| formula | symmetry | case | measured | theory | remark | result |
|---|---|---|---|---|---|---|
| Sr3P2N3 | Cmce | - | - | r²SCAN | - | ρ_calc 4.07 g/cm³; E_hull (compound itself excluded from the hull) 97 meV/atom; crystal binding energy relative to isolated atoms 4.44 eV per atom |
| Sn2K2CS | P3m1 | - | - | PBEsol | - | electronic density of states near the Fermi level (within about 0.2 eV) 0.726 states/eV per atom |
| purple plague (AuAl2) | Fm-3m | +2% biaxial strain in the (001) plane, other dimensions held | - | WC | - | electronic density of states near the Fermi level (within about 0.2 eV) 0.309 states/eV per atom; average electron speed at the Fermi level 10.76 10⁵ m/s |
| BAs:Be (N_Be = 10^19 cm⁻³, T_growth = 900 °C, anion share = 1) | - | - | - | VASP (PBEsol) | - | log₁₀ of the free-hole density nh in cm⁻³ 19.00; acceptor level measured from the valence-band edge 0.0454 eV; dopant chemical potential relative to saturation -0.384 eV |
| TaNb2Sn | P42/mmc | - | - | PBEsol | - | Allen–Dynes logarithmic average frequency 12.1 meV; λL (clean limit) 86 nm; ξ_clean 9 nm; relative width of the superconducting gap distribution on the Fermi surface 41 %; λ⟨ω²⟩ 319 meV² |
| Ge2Si3 | P-1 | substitutional Sb on the Ge site (Sb_{Ge}) (next to 2 Ge and 2 Si), on 1 of 16 sublattice sites | - | mBJ | doubtful: the k-points may have missed a band edge, or a crossing of bands | theoretical maximum gap around the Fermi energy 1.143 eV |
| Fe2LuB6 | Immm | - | - | a learned potential, Reuss's bound at 300 K, on a structure that the potential relaxed and DFT didn't | - | Reuss-averaged bulk modulus BR at 300 K (ML potential) 224.6 GPa |
| BaNdO(BO3) | Pmc21 | - | - | r²SCAN | - | atomic volume 15 Å³ per atom |
| BiSbSe2Te | R3m | sheet, 2 layers | - | PBE+D3(BJ) | - | cleavage energy Ecl 0.4 J/m^2 |
| Ga3P2As | Imm2 | (010) face, 5.8 Å thick film | - | LDA | - | E_vac − E_CBM 5.2 eV |
| Li2O | Fm-3m | under +1.5% shear between [001] and [110] | - | PBEsol | - | strain energy 0.329 meV/atom; σ_shear 0.880 GPa |
| cubic TaRbO3 | - | - | - | r²SCAN | - | theoretical bandgap 2.5 eV |
| MgZnO2 | P4/mmm | +2.4% biaxial strain in the (001) plane | - | AM05 | - | atomic volume 10 Å³ per atom |
| wurtzite ZnS | - | +0.8% uniaxial strain parallel to [0001] | - | Stillinger-Weber (force field) | - | strain energy 0.237 meV/atom; uniaxial stress (tension positive) 0.489 GPa |
| NiAs-type NiTe | P63/mmc | - | - | PBEsol | - | Drude ħω_p (ab-plane component) 5.619 eV; product of resistivity and electron mean free path, averaged over directions 7.996 10⁻¹⁶ Ω m²; resistivity–mean free path product in the basal plane 9.499 10⁻¹⁶ Ω m²; bulk resistivity × MFP, c direction 6.073 10⁻¹⁶ Ω m² |
| La4O4Te3Br4 | P2 | - | - | HSE06 | - | theoretical smallest valence-to-conduction band separation at the same k-point 2.16 eV |
| TlSe-type InTlSe2 | - | - | - | r²SCAN | - | high-frequency dielectric constant ε∞ (r2SCAN) 8.48 |
| ZrHfC2 | P4/mmm | on the lattice of ZrTaC2 | - | PBEsol | - | theoretical bandgap 0.0 eV |
| In2Te3 | P21/c | - | In2Te3 (F-43m): smallest direct gap = 1.14 eV (298 K) | HSE06 | - | theoretical smallest valence-to-conduction band separation at the same k-point 1.54 eV |
| LiF | - | biaxial ε∥ = -0.5%, (111) plane | unstrained LiF (Fm-3m): thermal conductivity = 11 W/(m K), thermal conductivity = 0.1 W/(cm K), or 10 W/(m K) (273 K, lattice part, isotopically pure 7Li), thermal conductivity = 10 W/(m K) (single crystal, 273 K) | PBEsol | - | κl,avg (300 K) 15.34 W m-1 K-1; κL (⊥ c, 300 K) 15.35 W m-1 K-1; phonon thermal conductivity along the c-axis at 300 K 15.31 W m-1 K-1; average lattice thermal conductivity of the isotopically pure crystal at 300 K 15.44 W m-1 K-1 |
| Al2BaSi2 | Cmcm | - | Al2BaSi2 (Pnma): volume = 23.17 Å³/atom (90 K, diffraction) | r²SCAN | - | atomic volume 24 Å³ per atom |
| MgCl2 | P42/mnm | temperature: 300 | - | Boltzmann equation in PET-MAD (on a structure that the potential relaxed and DFT didn't) | - | direction-averaged lattice thermal conductivity at 300 K from the phonon BTE with a machine-learning interatomic potential 3.81 W m-1 K-1 |
| WSeS | C2/m | ultrathin sheet, layer count 1 | - | r²SCAN+D3(BJ) | - | cleavage energy Ecl 0.4 J/m^2 |
| Co6NbTi | P-6m2 | - | - | r²SCAN | - | B0 247 GPa |